Calculated properties

crystal, symmetry, case, expt., theory, result
Ag2CoIrTe4, P2/m, -, -, PBEsol+DMFT, electronic heat capacity coefficient γ 5.920 mJ/(mol K²)
orthorhombic gallium(III) selenide (Ga2Se3), -, -, "Ga2Se3 (cubic zinc blende with disordered cation vacancies, F-43m): heat capacity = 120.6 J/(mol K) (powder, 298 K, Tian-Calvet and relaxation calorimetry); Ga2Se3 (monoclinic, Cc): linear thermal expansion coefficient = 8.9 10⁻⁶/K; Ga2Se3 (phase not stated): standard entropy = 184 J/(mol K) (298 K, emf cell)", DFT (r2SCAN), lowest optical phonon at the zone centre (negative if imaginary) 49.18 cm⁻¹; mean linear thermal expansion coefficient at 300 K 9.523 10⁻⁶/K; mean Grüneisen parameter at 300 K 0.608; heat capacity at constant pressure at 300 K 118.15 J/(mol K); entropy at 298.15 K 181.05 J/(mol K)
Y6Co4NiPd, I4/mmm, -2.4% uniaxial strain along [100], -, PBEsol+DMFT, electronic heat capacity coefficient γ 49.62 mJ/(mol K²)
Mg2Ge3O8, C2/m, -, -, harmonic phonons in HSE06 (as a correction to r²SCAN's), "vibrational entropy at 298 K by HSE06 183 J/(mol K); harmonic heat capacity at 298 K by HSE06 226 J/(mol K); ratio of the lowest phonon gap's upper edge to its lower (1 if there is no gap) by HSE06 1; highest phonon at Γ without the LO shift by HSE06 776 cm⁻¹; most imaginary phonon (negative, or 0 if there is none) by HSE06 0 cm⁻¹; lowest optical phonon at Γ (negative if imaginary) by HSE06 179 cm⁻¹"
Pd6Al5, Immm, -, -, "PET-MAD, by thermodynamic integration", melting point by a universal potential 1073 K; heat of fusion by a universal potential 81 kJ/mol; change of volume on melting by a universal potential -0.2 %
Zr2Mn4Fe3C3, C2/c, -, -, DFT (r2SCAN), energy above hull 131 meV/atom; cohesive energy 5.33 eV/atom; states at Fermi level 0.38 per eV per atom; unenhanced Sommerfeld coefficient 10.7 mJ/(mol K²); density 7.06 g/cm³
NiCo3As3S5, R3, -, -, DFT (r2SCAN), energy above hull 52 meV/atom; cohesive energy 3.93 eV/atom; states at Fermi level 0.26 per eV per atom; unenhanced Sommerfeld coefficient 7.4 mJ/(mol K²); density 5.90 g/cm³
(11-20)-oriented CoNiCu2 surface, P3m1, 3.7 Å thick film, -, PBEsol+DMFT, electronic heat capacity coefficient γ 97.52 mJ/(mol K²)